compound & symmetry & case & expt. & theory & remark & result \\
\hline
KMgScTe3 & P2_1/m, No. 11 & - & - & r2SCAN+rVV10 & - & field gradient Vzz (K) 0.41 ×10²¹ V/m²; field gradient's asymmetry (K) 0.32; quadrupole coupling size (K) 0.600 MHz; highest NQR line (K) 0.305 MHz; field gradient Vzz (Mg) -0.67 ×10²¹ V/m²; field gradient's asymmetry (Mg) 0.60 \\
Fe4CoNi5 & P4/m, No. 83 & - & - & r²SCAN & - & largest atomic moment 2.98 μB; magnetisation 1.77 T; size of the spin polarisation at Fermi level 39 %; lead of parallel spins over the best other order 140 meV per magnetic atom \\
rhombohedral BiI3 & - & - & refractive index = 3.13 (single crystal, at 1000 nm), electronic permittivity = 7.1 (in the basal plane), size of the birefringence = 0.22 (single crystal, at 1200 nm, 295 K, uniaxial negative) & r2SCAN shifted to the HSE06 gap+SOC & - & refractive index at long wavelengths 2.80; electronic permittivity 7.82; refractive index at 589 nm 3.68; birefringence at long wavelengths 0.099; birefringence at 589 nm 0.390; onset of direct absorption at 1 per μm 1.89 eV \\
Ti6PdAu & Pm-3, No. 200 & Pt_Pd center, 1 in 4 & - & HSE12 & - & density of states within about 0.4 eV of the Fermi level 0.702 states/eV per atom \\
ZnFeP2O7 & P21/c & - & - & r2SCAN+U & - & largest spin moment within a sphere 3.47 μB; mean spin splitting in the top 1 eV of filled states 0.002 eV; mean spin splitting in the bottom 1 eV of empty states 0.007 eV; best other order less best altermagnet -0.1 meV per magnetic atom \\
BiSbTeO6 & P-31c & - & - & r²SCAN & - & bulk over shear modulus 3.49; longitudinal sound speed 5.03 km/s; transverse sound speed 2.29 km/s; mean sound speed 2.58 km/s; Debye temperature 316 K; minimum lattice thermal conductivity 0.90 W/(m K) \\
Tm3CuO6 & P-1, No. 2 & - & - & HSE & 4f levels left out & computed least direct gap 2.45 eV \\
Co2Pd & Fd-3m, No. 227 & - & - & r²SCAN & - & mean Bader basin volume (Co) 10.7 Å³; mean Bader basin volume (Pd) 15.9 Å³ \\
LiBaGa2AlN4 & P4_2/m, No. 84 & - & - & r2SCAN+rVV10 & - & bulk modulus 131 GPa \\
TlPbAlF6 & Imma, No. 74 & - & - & HSE & - & computed least direct gap 5.60 eV; computed band gap with spin-orbit coupling 5.24 eV; computed least direct gap with spin-orbit coupling 5.24 eV \\
NiZn2Al & P4/mmm, No. 123 & - & - & r²SCAN & - & formation energy -0.23 eV per atom \\
NaTl3In2Br6 & C2/m, No. 12 & - & - & r2SCAN+rVV10 & - & nearest neighbours (Na–Br) 2.95 Å; nearest neighbours (Tl–Br) 3.20 Å; nearest neighbours (In–Br) 3.22 Å \\
Y4Ge2SeS & R3m, No. 160 & - & - & r²SCAN & - & volume 24.9 Å³ per atom \\
SrCuTeF & P4/nmm & - & - & r2SCAN+SOC & - & undoped Seebeck coefficient with scattering by density of states (900 K) -823 μV/K \\
Ba3Y2MoO9 & C2/c, No. 15 & - & - & r²SCAN & - & energy above hull 0.0 meV/atom; cohesive energy 6.23 eV/atom; density 5.96 g/cm³ \\
Cu5Ge & R32, No. 155 & - & - & r²SCAN & - & mean Bader charge (Cu) 0.01 e; mean Bader charge (Ge) -0.05 e \\
CaSe2O5 & Pbcn & - & - & r2SCAN shifted to the HSE06 gap & - & onset of direct absorption at 1 per μm 4.92 eV; computed onset above band gap 0.09 eV; onset of direct absorption at 10 per μm 5.34 eV; direct absorption at 589 nm 0.00 per μm; efficiency of an ideal solar cell 0.5 μm thick by direct absorption 0.0 % \\
Co2Rh4Pt3 & C2/m, No. 12 & - & - & r²SCAN & - & computed band gap 0.00 eV \\
Cs2SbCl4F2 & P-1 & - & - & r2SCAN+rVV10 shifted to the HSE06 gap & - & refractive index at 589 nm (at 56° from b) 1.37; refractive index at 589 nm (at 52° from c) 1.68; refractive index at 589 nm (at 36° from a) 1.88 \\
CsRbNaP & P6_3mc, No. 186 & - & - & GGA-PBEsol & doubtful & hole mass (harmonic mean over directions) 2.948 m_e \\
Sr14Sn3As12 & R3, No. 146 & - & - & HSE & - & computed band gap 1.48 eV \\
Zr2RhAl3 & R-3m & - & - & r²SCAN & - & shear modulus 90.1 GPa; Young's modulus 224 GPa; Poisson ratio 0.24; density 5.94 g/cm³; hydrostatic bulk modulus 143 GPa; universal anisotropy index 0.01 \\
Yb2AlSi2 & P4/mbm, No. 127 & - & - & r²SCAN & - & rms displacement along one axis at 0 K (Yb) 0.033 Å; rms displacement along one axis at 0 K (Al) 0.057 Å; rms displacement along one axis at 0 K (Si) 0.050 Å \\
CsBe2SbCl8 & R-3, No. 148 & - & - & r2SCAN+rVV10 & - & energy above hull 47 meV/atom; cohesive energy 3.42 eV/atom; density 3.06 g/cm³; formation energy with spin-orbit coupling -1.600 eV/atom \\